Simulation summary

## InGaAlP3 (space group P3m1, No. 156)
HSE03 results
theoretical band gap: 1.79 eV

## MgPt2In4 (space group P4/mmm, No. 123)
GGA-PBE results
volume: 20.9 Å³ per atom

## Ti6Sn2N (space group P-3m1)
GGA-PBEsol results
energy of formation: -0.78 eV per atom

## ordered InTe0.5Se0.5 (space group R3m, No. 160)
r²SCAN results
density: 5.31 g/cm³
energy above competing phases: 20 meV/atom
cohesive energy: 2.96 eV/atom

## Na2TlBi (space group Fm-3m, No. 225)
HSE results
theoretical least direct gap: 0.43 eV

## Li5Pd2 (space group P4/mbm, No. 127)
r2SCAN+rVV10 results
highest plasma frequency of any direction: 7.84 eV
difference between the highest and the lowest plasma frequency: 4.28 eV

## NaTlSe (space group F-43m)
r²SCAN results
density: 6.09 g/cm³
energy above competing phases: 202 meV/atom
cohesive energy: 2.55 eV/atom

## LuOI (space group P4/nmm, No. 129)
GGA-PBE results
density: 6.78 g/cm³
energy above competing phases: 12 meV/atom
cohesive energy: 5.49 eV/atom

## Sr4Cl7F (space group P-43m)
GGA-PBEsol results
volume: 26.3 Å³ per atom

## Be2CrN3 (space group P63/mmc)
r²SCAN results
density: 4.04 g/cm³
energy above competing phases: 219 meV/atom
cohesive energy: 4.99 eV/atom
states at Fermi level: 0.22 per eV per atom

## BaSi2, thin (11-20)-oriented layer, ~10 Å thick, outermost Ba replaced by Y
rev-vdW-DF2 results
density of states within about 0.2 eV of the Fermi level: 0.443 states/eV per atom

## GaSb incorporating 40% AlSb and 10^18.6 magnesium atoms per cm³, grown at 450 °C with anion share 0.5 under a hydrogen pressure of 10^−3 bar and subsequently heat-treated at 350 °C
VASP (PBEsol with hybrid band edges) results
remark: in holes, at the solubility limit
log10 of the doping limit per cm³: 18.34

## Ti2CS (space group P63/mmc), +1% biaxial strain in the (0001) plane
GGA-PBEsol results
volume: 12.3 Å³ per atom
measured: unstrained Ti2CS (P63/mmc): volume = 12.49 Å³/atom (diffraction)

## purple plague (AuAl2) (space group Fm-3m, No. 225)
PET-OMAD-S (machine-learned potential) results
bulk modulus: 102 GPa

## ordered Ta1.5Nb0.5O5 (space group Pm, No. 6), (100)-plane biaxial strain: +1.5%
GGA-PBEsol results
energy relative to the unstrained cell: 8.535 meV/atom
mean in-plane stress, positive in tension: 6.818 GPa

## RhPd6Pt (space group Fm-3m, No. 225)
GGA-PBE results
energy of formation: 0.03 eV per atom

## NbSiC2 (space group P3m1, No. 156)
GGA-PBEsol results
volume: 12.2 Å³ per atom

## layered perovskite Li2SrTa2O7 (space group I4/mmm, No. 139), using the Li2CaTa2O7 cell parameters
GGA-PBEsol results
hole mass (harmonic mean over directions): 1.482 m_e

## SrPd3 (space group Pm-3m)
r²SCAN results
density: 9.09 g/cm³
energy above competing phases: 169 meV/atom
cohesive energy: 3.89 eV/atom
states at Fermi level: 0.66 per eV per atom

## Ti2MnH6 (space group Fm-3m, No. 225)
r²SCAN results
density: 4.32 g/cm³
energy above competing phases: 96 meV/atom
cohesive energy: 3.24 eV/atom
states at Fermi level: 0.39 per eV per atom

## KAlTiO4 (space group P31c)
HSE results
volume: 16.6 Å³ per atom

## HTeO2F (space group P2_12_12_1, No. 19)
HSE06 with spin-orbit coupling results
Rashba coefficient of the valence edge in HSE06: 0.06 eV Å
overall share of the conduction edge's spins on one axis in HSE06: 100 %
excess of the least direct gap over the band gap with spin-orbit coupling in HSE06: 0.08 eV
overall share of the valence edge's spins on one axis in HSE06: 57 %
valley splitting of the valence edge in HSE06: 0.000 meV

## pyrite-type OsTe2
MS2 results
remark: doubtful
density of states within about 0.4 eV of the Fermi level: 0.092 states/eV per atom

## Pb3GeTe4 (space group R3m)
r2SCAN+rVV10 results
theoretical band gap: 1.02 eV